Simulation summary

crystal	symmetry	system	functional	remark	result	experiment
cubic In₂O₃(100) with a cubic Nb₃Al₂C(100) overlayer	-	-	r2SCAN+rVV10 with HSE06 band edges	this method failed a lab check: a barrier's change between two metals on one substrate	Ec − EF at the interface -0.498 eV; EF − Ev at the interface 3.10 eV	-
TiPtSi	Pnma	-	r2SCAN + spin-orbit coupling	The undoped crystal's own electrons and holes change the coefficient by 10 μV/K or more up to 10²¹ per cm³ at 300 K, up to 10²¹ at 600 K and up to 10²¹ at 900 K, and the second set's often at heavier doping and lower temperature too. Those values hang on the overlap, and on giving electrons and holes the same relaxation time. HSE06 gives these bands no gap	intrinsic Seebeck coefficient at 300 K 32 μV/K; intrinsic Seebeck coefficient at 600 K 14 μV/K; intrinsic Seebeck coefficient at 900 K 3 μV/K	-
aluminum oxide	C2/c	-	r²SCAN	-	elastic constant C46 10.0 GPa	-
magnesium scandium selenide (MgSc₂Se₃)	Immm	-	r²SCAN	-	lightness in the CIE L*a*b* color space 41; colour parameter a* 42; CIELAB yellow-blue coordinate b* 1; C* 42	-
sodium neodymium terbium sulfide (Na₃Nd₂TbS₆)	C2/m	-	r²SCAN	4f levels left out	energy above hull (E_hull) 3 meV per atom; calculated density 4.10 g/cm³	-
CuBSeS	Cc	Se vacancy, in the growth that favours it most	r2SCAN with HSE06 band edges	-	defect formation energy at the valence band maximum (q = +2) 1.73 eV; defect formation energy at the valence band maximum (q = +1) 2.54 eV; defect formation energy at the valence band maximum (q = 0) 2.40 eV; defect formation energy at the valence band maximum (q = -1) 3.55 eV; defect formation energy at the valence band maximum (q = -2) 5.33 eV	-
strontium orthostannate	P6̄2m	-	r²SCAN	-	bulk modulus B0 119 GPa	Sr2SnO4 (I4/mmm): bulk modulus = 122 GPa (powder, synchrotron XRD in a diamond anvil cell)
magnesium zinc chromium oxide (Mg₃₀ZnCrO₃₂)	P4/mmm	-	r2SCAN+U	-	bulk modulus B0 167 GPa	-
intermetallic Ag₅Au₄Sn	P1̄	-	r²SCAN	-	Ag 4d PDOS per atom integrated over occupied states 9.9; silver 4d band centre (filled states only, Fermi level at zero) -4.78 eV; Au 5d PDOS per atom integrated over occupied states 9.8; gold 5d band centre (filled states only, Fermi level at zero) -4.47 eV; Sn 5s PDOS per atom integrated over occupied states 1.7; tin 5s band centre (filled states only, Fermi level at zero) -7.51 eV	-
Au(001) on CdF2(111) (fluorite structure)	-	-	r2SCAN+rVV10	-	equilibrium interface separation deq 2.40 angstrom	-
cesium mercury tin selenide (Cs₂HgSn₃Se₈)	P2₁2₁2₁	-	PBE+D3	-	cell volume per atom 33.1 Å^3/atom	volume = 33.20 Å³/atom (293 K, diffraction)
fibrous red phosphorus	P1̄	substitutional Se, site 2i at 0.29 0.37 0.33	r2SCAN+rVV10 with HSE06 band edges	-	unpaired-spin count for q = +1 0.00; unpaired-spin count for q = 0 1; unpaired-spin count for q = -1 0.00	-
hafnium selenide (Hf₄Se)	I4̄2d	-	r²SCAN	-	heat of formation -0.47 eV atom⁻¹	-
CuZn4(TeO3)4Cl2	P-1	-	r²SCAN	-	average electron effective mass 32.00 mₑ	-
Ba₃PS	P2₁/m	-	r2SCAN+rVV10	-	bulk modulus B0 23 GPa	-
cesium manganese iodide (Cs₃MnI₅)	I4/mcm	-	r2SCAN+U+rVV10	-	specific heat at constant volume at 298 K 0.204 J/g·K	-
cubic Y2O3	Ia-3	Hf on Y's site next to N on O's site	HSE06	Hf_Y–N_O(+5) may not be converged	association energy for Fermi level at the host's own trapped hole's level (energy cost of separating the pair) -0.93 eV	-
intermetallic YAg₇Zn₅	Imm2	-	r²SCAN	-	bandwidth of hyperbolic dispersion 0.00 eV; interband ε2 averaged over 800–2500 nm 57	-
intermetallic YAgZn	P6₃/mmc	-	r²SCAN	-	ε′(633 nm) -12; absorptive part ε2 of the complex permittivity for 633 nm light 9.3	-
BeSiAsP	I2₁2₁2₁	-	r2SCAN + spin-orbit coupling	-	relaxation-time-normalized electrical conductivity of the undoped crystal parallel to the a axis at 600 K 8.6e-05 ×10¹⁸ per Ω m s; relaxation-time-normalized electrical conductivity of the undoped crystal parallel to the a axis at 900 K 0.0066 ×10¹⁸ per Ω m s; σbb/τ at zero doping and T = 600 K 7.9e-05 ×10¹⁸ per Ω m s; σbb/τ at zero doping and T = 900 K 0.0062 ×10¹⁸ per Ω m s; undoped electrical conductivity over relaxation time along the c axis at 600 K 0.00012 ×10¹⁸ per Ω m s; undoped electrical conductivity over relaxation time along the c axis at 900 K 0.0086 ×10¹⁸ per Ω m s	-
lanthanum magnesium antimonide (LaMg₂Sb₂)	P3̄m1	-	r2SCAN+rVV10	-	bandwidth of hyperbolic dispersion 0.60 eV; interband ε2 averaged over 800–2500 nm 4.9	-
HgCN2	P21/c	Au substituting for Hg, 1 in 8	r2SCAN+rVV10	-	total magnetic moment per cell 0.999 μ_B; largest on-site spin moment 0.167 μ_B	-
intermetallic ZrAuAl	P6₃mc	-	r²SCAN	-	modulus of rigidity 73.2 GPa; Young modulus 184 GPa; Poisson's ratio ν 0.26; calculated density 9.30 g/cm³; bulk modulus B 124 GPa; universal anisotropy index A^U 0.13	-
intermetallic NiAg₂In	I4/mmm	on the lattice of AuAg2In	r²SCAN	doubtful	mean Fermi speed 7.714 10⁵ m/s	-